CaAg2SnS4 (I-42m) was studied in r2SCAN+SOC, where its undoped Seebeck coefficient (a, 900 K) equals -496 μV/K and its undoped Seebeck coefficient (c, 900 K) equals -612 μV/K.
Sr5B3O9F (Cm) (on the lattice of Ca5B3O9F) was studied in DFT (r2SCAN), where its mean distance to the nearest neighbour equals 1.685 Å and its mean distance from the Sr site to its 6 nearest neighbours equals 2.402 Å.
Within r2SCAN with HSE06 band edges, interstitial Bi in Bi2MgO6 (P42/mnm) is found to have a transition level above valence band (+3/+2) of 0.93 eV, a transition level below conduction band (+3/+2) of 0.11 eV, a transition level above valence band (+2/+1) of 0.99 eV, a transition level below conduction band (+2/+1) of 0.05 eV, a transition level above valence band (+1/0) of 1.02 eV and a transition level below conduction band (+1/0) of 0.01 eV.
NaTlReF6 (P-31c) was studied in DFT (r2SCAN), where its energy above hull equals 28 meV/atom, its cohesive energy equals 4.23 eV/atom, its density equals 5.28 g/cm³ and its formation energy with spin-orbit coupling equals -2.420 eV/atom.
ZrW2(100) [Fd-3m] on top of La3TaO7(100) [Cmcm] was studied in r2SCAN+rVV10, where its shortest distance across equals 2.03 Å.
B19 TiAu ((001)-plane biaxial strain: +1.5%, cell clamped out of plane) was studied in MS-PBEl, where its density of states within about 0.2 eV of the Fermi level equals 0.803 states/eV per atom, its mean Fermi velocity equals 3.474 10⁵ m/s, its spin polarisation near the Fermi level equals 11.76 %, its largest spin moment on one atom equals 0.874 μB, its energy relative to the unstrained cell equals 6.248 meV/atom and its mean in-plane stress, positive in tension equals 4.291 GPa. When unstrained TiAu (orthorhombic Pmma) is measured, the ordered moment is 0.15 μB (for Ti, neutron diffraction).
Within r2SCAN+rVV10, HgIn(01-12) [R-3m] on top of Ta5Si3(110) [I4/mcm] is found to have a work of separation of 2.49 J/m², a shortest distance across of 2.66 Å and a contact potential of -0.24 eV.
Within hybrid DFT (HSE06), a (210)-oriented surface of ordered Ge0.4375Si0.5625 (Pm) (terminated by Ge7Si9 over Ge7Si9, from the bulk band edges) is found to have a surface ionization energy of 5.03 eV.
Ta4W3Ir (Pmmm) was studied in DFT (r2SCAN), where its elastic constant (C11) equals 404 GPa, its elastic constant (C12) equals 201 GPa, its elastic constant (C13) equals 193 GPa, its elastic constant (C22) equals 406 GPa, its elastic constant (C23) equals 198 GPa and its elastic constant (C33) equals 420 GPa.
N-type carriers in rubidium aluminate (Fd-3m) was studied in r2SCAN+SOC, where its highest power factor over relaxation time (300 K) equals 2.6 ×10¹⁰ W/(m K² s), its highest power factor over relaxation time (600 K) equals 7.3 ×10¹⁰ W/(m K² s) and its highest power factor over relaxation time (900 K) equals 13 ×10¹⁰ W/(m K² s).
CsNa2SbBr6 (R3) was studied in r2SCAN+rVV10, where its mean Bader basin volume (Cs) equals 40.2 Å³, its mean Bader basin volume (Na) equals 9.6 Å³, its mean Bader basin volume (Sb) equals 21.6 Å³ and its mean Bader basin volume (Br) equals 42.1 Å³.
Within MACE-MPA-0 (machine-learned potential), NbTi2SiC4 (P3m1) is found to have a shear modulus (Hill average) of 51.15 GPa, a Young's modulus (Hill average) of 138.1 GPa, an elastic constant C11 of 240.8 GPa, an elastic constant C12 of 135.6 GPa, an elastic constant C13 of 106.1 GPa and an elastic constant C33 of 212.7 GPa.
Within r2SCAN+SOC, ordered KI0.2Br0.8 (I4/mmm) is found to have a valence spin splitting of 0.00 meV, a valence spin splitting coefficient α of 0.00 eV Å, a conduction spin splitting of 0.00 meV and a conduction spin splitting coefficient α of 0.00 eV Å.
Ti2Sn3S7Se3 (P3m1) (uniaxial strain ε = -0.75% along [11-20]) was studied in rVV10, where its lowest optical phonon at the zone centre (negative if imaginary) equals 15.03 cm⁻¹.
Within HSE06+SOC, electrons in SrAl2SiO3N2 (P212121) is found to have a highest power factor over relaxation time (600 K) of 7.2 ×10¹⁰ W/(m K² s) and a highest power factor over relaxation time (900 K) of 13 ×10¹⁰ W/(m K² s).
Within DFT (r2SCAN), LaOTeS2 (P4/nmm) is found to have a permittivity at 633 nm (ε1) of -2.2 and a permittivity at 633 nm (ε2) of 2.4.